When CuKP$_{3}$ (Cmmm) is calculated with DFT (r2SCAN), the plasmonic figure of merit −ε′/ε″ at 633 nm is 0.00, the R(633 nm) is 21 %, the visible light transmission (VLT) at 10 nm film thickness is 82 %, the reflectance difference between polarizations at 633 nm is 16 points and the red-green coordinate a* minus yellow-blue coordinate b* is 24. When NbWS2Se2 (Pm) (1 + 1 superlattice) is calculated with GFN1-xTB (tight binding), the V/N is 17.2 Å³ per atom. When zinc-blende InP (F$\bar{4}$3m) (-1.5% equibiaxial strain in (111)) is calculated with PET-OMAD-S (machine-learned potential), the strain energy E$_{s}$ is 4.868 meV atom⁻¹ and the half-trace of the in-plane stress tensor (compression negative) is -2.078 GPa. When LiAg7 (Fm-3m) (on the lattice of LiPt7) is calculated with DFT-PBEsol, the resistivity ρ at 300 K is 1.9 μΩ·cm. When HfGeSi$_{2}$O$_{8}$ (Pmmm) is calculated with DFT-PBEsol, the average ε$_{∞}$ is 4.217 and the isotropically averaged refractive index n(λ → ∞) is 2.054. We ran DFT-PBEsol on MgAgAs-type SnAuSc and found that its softest optical mode frequency at q = 0 (negative if unstable) is 153.1 1/cm, its average lattice thermal conductivity at 300 K is 11.24 W/m-K and its direction-averaged lattice contribution to the thermal conductivity at 300 K with every element isotopically pure is 11.35 W/m-K. Experimentally, it has a thermal conductivity of 11 W/(m K) (polycrystal, 295 K, less the electrons' part, flash diffusivity with Dulong-Petit heat capacity). When a 2D slab of WSSe (bilayer, 180° twist, Se on top of W) is calculated with PBE+D3(BJ), the binding energy per unit area between the two layers is 0.552 J/m². When Ga$_{2}$InAs$_{3}$ (I$\bar{4}$m2) is calculated with PET-OMAD-S (machine-learned potential), the formation enthalpy is -0.26 eV/atom.